DFT results

* Mo2W3Ta [Cmm2]: LDA (VWN) density of states within about 0.2 eV of the Fermi level 0.451 states/eV per atom
* GaCoFeV [F-43m]: r2SCAN meta-GGA (remark: doubtful) density of states within about 0.2 eV of the Fermi level 0.621 states/eV per atom, mean Fermi velocity 2.094 10⁵ m/s, spin polarisation near the Fermi level 56.21 %, largest spin moment on one atom 1.142 μB
* Ta2Nb2SiC2 [R3m], +1.2% biaxial strain in the (0001) plane: vdW-DF2 density of states within about 0.2 eV of the Fermi level 0.574 states/eV per atom
* Mn2HfAs2 [I4/mmm], biaxial ε_∥ = -0.5%, (110) plane: DFT (PBEsol) density of states within about 0.2 eV of the Fermi level 0.790 states/eV per atom, energy relative to the unstrained cell 0.535 meV/atom, mean in-plane stress, positive in tension -1.243 GPa
* InScSr, film, in (100) orientation,, thickness: approx. 7 Å, indexing: ordered cell, substitution: Sn for outermost In: DFT-LDA density of states within about 0.2 eV of the Fermi level 1.098 states/eV per atom
* Ir4W [I4/m], in the WPt4 lattice: r2SCAN meta-GGA density of states within about 0.2 eV of the Fermi level 0.837 states/eV per atom
* Nb5Sc [Cmmm]: OFR2 density of states within about 0.2 eV of the Fermi level 1.555 states/eV per atom
* HfSnSe2Te2 [Cm]: DFT-LDA density of states within about 0.2 eV of the Fermi level 0.267 states/eV per atom
* Ti4Al3 [P6/mmm]: vdW-DF-C09 density of states within about 0.2 eV of the Fermi level 0.585 states/eV per atom
* Ti7Te [Fm-3m], at 6 GPa: LDA (VWN) density of states within about 0.2 eV of the Fermi level 1.336 states/eV per atom
* Ti6NiAl [Pm-3]: DFT (PBEsol) density of states within about 0.2 eV of the Fermi level 1.364 states/eV per atom
* RhRu7 [Fm-3m], on the lattice of RhCo7: DFT (PBEsol) (remark: doubtful) density of states within about 0.2 eV of the Fermi level 0.728 states/eV per atom
* PtV5 [Cmmm]: DFT (PBEsol) density of states within about 0.2 eV of the Fermi level 0.850 states/eV per atom, shear modulus (Hill average) 81.64 GPa, Young's modulus (Hill average) 218.4 GPa, Drude plasma energy (mean over directions) 4.681 eV, resistivity times mean free path, ρλ (mean over directions) 8.571 10⁻¹⁶ Ω m², Poisson's ratio (Hill average) 0.338
* AgCu4Sr [F-43m]: WC density of states within about 0.2 eV of the Fermi level 0.579 states/eV per atom
* Nb4B2TiSe [P-6m2]: DFT (PBEsol) density of states within about 0.2 eV of the Fermi level 0.694 states/eV per atom
* LaRh2Si2N [I4/mmm], +4.5% biaxial strain in the (100) plane, other dimensions held: rev-vdW-DF2 density of states within about 0.2 eV of the Fermi level 0.416 states/eV per atom
* RhIrTa [P6_3/mmc], (10-10) surface plane, 11.4 Å thick film: rMS-RPBEl density of states within about 0.2 eV of the Fermi level 0.659 states/eV per atom
* IrPt2Zn [P4/mmm]: HSE12s density of states within about 0.2 eV of the Fermi level 0.495 states/eV per atom, mean Fermi velocity 6.390 10⁵ m/s
* Mg5La2Y [I4/mmm]: DFT (PBEsol) density of states within about 0.2 eV of the Fermi level 0.947 states/eV per atom, shear modulus (Hill average) 15.86 GPa, Young's modulus (Hill average) 41.71 GPa, elastic constant C11 69.93 GPa, elastic constant C12 4.71 GPa, elastic constant C13 36.43 GPa
* MnV2S4Se2 [P3m1]: DFT-LDA density of states within about 0.2 eV of the Fermi level 0.750 states/eV per atom, spin polarisation near the Fermi level 10.53 %, largest spin moment on one atom 1.074 μB
* CrMnAl [I4mm], (100) surface, 4.2 Å film: DFT (PBEsol) (remark: doubtful: the cell's symmetry or starting geometry may have kept it from a lower structure) density of states within about 0.2 eV of the Fermi level 0.843 states/eV per atom, spin polarisation near the Fermi level -19.06 %, largest spin moment on one atom 2.765 μB
* CuV2 [Fmmm], in the V2Pd lattice: DFT (PBEsol) density of states within about 0.2 eV of the Fermi level 1.009 states/eV per atom, mean Fermi velocity 2.909 10⁵ m/s, Drude plasma energy (mean over directions) 4.796 eV, resistivity times mean free path, ρλ (mean over directions) 8.471 10⁻¹⁶ Ω m²
* VPd3 [P63/mmc]: HISS density of states within about 0.2 eV of the Fermi level 0.371 states/eV per atom, spin polarisation near the Fermi level 28.20 %, largest spin moment on one atom 2.523 μB
* aluminium, [001]–[110] shear strain: +2.25%: TM density of states within about 0.2 eV of the Fermi level 0.376 states/eV per atom, mean Fermi velocity 14.51 10⁵ m/s, Drude plasma energy (mean over directions) 12.17 eV, resistivity times mean free path, ρλ (mean over directions) 5.225 10⁻¹⁶ Ω m², energy relative to the unstrained cell 1.331 meV/atom, shear stress 1.290 GPa [experiment: unstrained Al (Fm-3m): plasma energy 12.3 eV (Drude fit to optical data), product of resistivity and mean free path 7.6 10⁻¹⁶ Ω m² (single crystal, by Fuchs' model, residual resistivity against thickness)]